Simulation summary

tetragonal LaVO4 [I41/amd]
functional: r2SCAN
average linear CTE at 300 K: 3.290 10⁻⁶/K
mean Gruneisen parameter ⟨γ⟩ (300 K): 0.541
heat capacity C_p at 300 K: 113.16 J/(mol K)
absolute entropy at 298.15 K: 125.70 J/(mol K)
experimental value: LaVO4 (P21/c): linear thermal expansion coefficient 9.74 10⁻⁶/K (303 to 1173 K, high-temperature powder XRD)

weberite-type calcium pyroantimonate (Ca2Sb2O7)
functional: r2SCAN, quasi-harmonic to first order, at constant pressure, with the electrons' part, if any
constant-pressure heat capacity C_p at 300 K computed with the r2SCAN functional: 211 J/(mol K)